Lu6SbTe5 (P-3m1) by r2SCAN+rVV10, for the best-conducting or the mean polarisation (remark: above a zero of ε1 at 1.99 eV that is too damped to count) => lowest plasmon energy ħω_p (highest-conductivity or averaged polarization) 17.19 eV
HfSnO4 (010) surface (P21/c, #14), 4.8 Å film by PBE (remark: doubtful: it includes the strain energy of another functional's geometry) => γ_surf 1.2 J/m2
Co2CrSi Heusler alloy by PBE => mass per unit volume 7.35 g/cm3, energy relative to competing phases 25 meV per atom, E_coh 4.99 eV per atom, DOS(E_F) 0.62 per eV per atom
scheelite-type BaMoO4 (I41/a) by LAK (remark: doubtful: it includes the strain energy of another functional's geometry) => formation energy per atom -2.9 eV per atom [experiment: formation enthalpy = -1545.6 kJ/mol (precipitated)]
AgNi2O4 (P-1, #2) by r2SCAN => formation energy per atom -0.8 eV per atom
LiF (R3m) by r2SCAN => formation energy per atom -3.1 eV per atom [experiment: LiF (Fm-3m): formation enthalpy = -616 kJ/mol (298 K)]
480 °C-grown InAs + 47% GaAs alloy (anion share 0.4, Be dopant at 10^19.3 atoms/cm³) by r2SCAN => log10 of the hole concentration in cm⁻³ 19.30, acceptor ionisation energy 0.0173 eV, common logarithm of the compensating charge per cubic centimetre 12.95, supersaturation Δμ -0.0288 eV
MgZnO2 (P4/mmm, #123), +1.5% shear strain between [001] and [100] by PBEsol => calculated lowest direct band-gap energy E_dir 2.833 eV [experiment: MgZnO2 (alloy, P63mc): band gap = 4.5 eV (film)]
Sc2Hf5O13 (P1, #1), compare: mixture by RPBE => RPBE equilibrium volume 11.82 Å^3/atom, RPBE formation energy -3.252 eV per atom
YNbP (Pnma, #62) by r2SCAN => total magnetic moment per atom 0.0 μ_B/atom
LiCa2RhN2 (Pmmm, #47) by r2SCAN => formation energy per atom -0.7 eV per atom
CoWP (010) surface (Pnma, #62), 5.6 Å film by r2SCAN => electronic density of states near the Fermi level (within about 0.2 eV) 0.848 states/eV per atom
Sr2AgO2I (R-3m) by r2SCAN+rVV10 => cell volume per atom 24 Å^3/atom
Sr2BiScO6 (P21/c) by r2SCANh => total magnetic moment per atom 0.0 μ_B/atom
Fe7Pt2Ga (Cmmm) by r2SCAN => max. atomic moment 3.13 μ_B, magnetization 1.84 T, unsigned degree of spin polarisation at E_F 58 %, min(E_non-FM) − E_FM 65 meV per magnetic atom
NaLaVO4 (P4/nmm), double counting: following, kelvin: 1200 by PBEsol+DMFT at 1200 K, paramagnetic => energy gap from paramagnetic DMFT 0.0 eV, largest long-lived local moment of the paramagnet along a single axis from dynamical mean-field theory 1.0 μ_B, maximum DMFT instantaneous local moment √⟨m_z²⟩ 1.58 μ_B
Ir2MnSb (I4/mmm, #139) by r2SCAN => r2SCAN-calculated anisotropy field B_a -5.0 T, r2SCAN-calculated hardness parameter √(K/(μ₀M_s²)) 0.00, theoretical maximum energy product (r2SCAN) 0 kJ/m³, μ_0M (r2SCAN) 0.81 T
Ge2SiC (P-4m2), -3% uniaxial strain along [001] by PBEsol => electronic density of states near the Fermi level (within about 0.2 eV) 0.060 states/eV per atom, VRH shear modulus G 74.72 GPa, VRH Young's modulus 185.1 GPa, elastic constant C11 203.8 GPa, elastic constant C12 59.42 GPa, elastic constant C13 83.87 GPa
ZrTaSe4 (P2/m, #10) by r2SCAN+rVV10 => barrier height for layer gliding 2.80 meV/Å², interlayer sliding barrier (at the harder gap if there are two) 2.80 meV/Å²
Y2NiSb4 (P-4m2, #115) by r2SCAN+rVV10 => formation energy per atom -0.9 eV per atom
Sn7ZnO8 (Pmm2, #25), -1.5% biaxial strain in the (001) plane, other dimensions held by r2SCAN+D3(BJ) (remark: doubtful) => m_h* (harmonic average over directions) 2.066 m0, E_strain 5.385 meV per atom
AuIn3Bi (P4/nmm, #129) by r2SCAN => mass per unit volume 9.23 g/cm3, energy relative to competing phases 37 meV per atom, E_coh 2.77 eV per atom, DOS(E_F) 0.32 per eV per atom
Zr2FeH5 (I4cm, #108) by r2SCAN => mass per unit volume 5.97 g/cm3, energy relative to competing phases 78 meV per atom, E_coh 3.86 eV per atom, DOS(E_F) 0.24 per eV per atom
NaMo3S3 (Imma, #74) by r2SCAN+rVV10 => mass per unit volume 4.67 g/cm3, E_coh 4.87 eV per atom, DOS(E_F) 0.029 per eV per atom